We ran PBEsol, harmonic, at constant volume on CaZr3As4 (Pm-3m) (element: Zr) and found that its PBEsol harmonic phonon heat capacity CV at 298 K is 187.2 J/(mol K).
When rutile-type nickel fluoride (NiF2) is calculated with r2SCAN+U, quasi-harmonic to first order, at constant pressure, with the electrons' part, if any, the isobaric heat capacity Cp at 300 K from r2SCAN with a Hubbard U correction is 63.0 J/(mol K). In the lab, it shows a heat capacity of 64.03 J/(mol K) (298.15 K).
When tetragonal YNi₂Si₂ (I4/mmm, #139) is calculated with PET-OMAD-S (machine-learned potential), the lowest zone-center optical phonon frequency (negative if imaginary) is 129.0 cm⁻¹, the orientation-averaged linear thermal expansion coefficient αL(300 K) is 9.481 ppm/K, the average Grüneisen parameter at 300 K is 1.542, the isobaric heat capacity Cp at T = 300 K is 112.65 J/(mol K) and the third-law entropy at 298.15 K is 134.30 J/(mol K).
We ran r2SCAN+rVV10, harmonic on rhombohedral Co₂Ge₃Se₃ (R3̄, #148) (element: Ge) and found that its edge wavenumber ratio ν_high/ν_low for the first gap in the r2SCAN lattice vibration spectrum (1 in the absence of a gap) is 1.03, its r2SCAN zero-point vibrational energy is 37.6 meV atom⁻¹, its vibrational entropy S_vib at 298 K (r2SCAN) is 228.8 J/(mol K), its mean vibration frequency of germanium atoms with the r²SCAN meta-GGA is 178 cm⁻¹, its germanium mean force constant ⟨F⟩ calculated with r2SCAN is 155 N/m and its one-dimensional root-mean-square displacement of germanium at 0 K from r2SCAN is 0.0392 angstrom.
We ran a learned potential, harmonic, at constant volume, on a structure that the potential relaxed and DFT didn't on orthorhombic Sr₂Ca (Pnma, #62) (element: Sr) and found that its MLIP harmonic CV(298 K) is 73.8 J/(mol K).
When cubic Pa₃ZrS₄ (Pm3̄m, #221) is calculated with PBEsol, quasi-harmonic to first order, at constant pressure, the isobaric heat capacity Cp at 300 K (PBEsol) is 188.8 J/(mol K).
We ran PET-MAD, anharmonic (SCPH), at 300 K, on a structure that the potential relaxed and DFT didn't on orthorhombic NaCuSe (Cmcm, #63) (temperature: 300) and found that its V(300 K) from SCPH with an ML potential is 22.44 Å^3/atom and its S_vib (300 K, SCPH, MLIP) is 124.5 J/(mol K). In experiments on NaCuSe (P4/nmm), the volume is 19.11 Å³/atom (diffraction).
When orthorhombic RuOs₃Al₈ (Immm, #71) is calculated with PET-OMAD-S (machine-learned potential), the orientation-averaged linear thermal expansion coefficient αL(300 K) is 8.117 ppm/K, the average Grüneisen parameter at 300 K is 1.686, the isobaric heat capacity Cp at T = 300 K is 263.0 J/(mol K) and the third-law entropy at 298.15 K is 281.4 J/(mol K).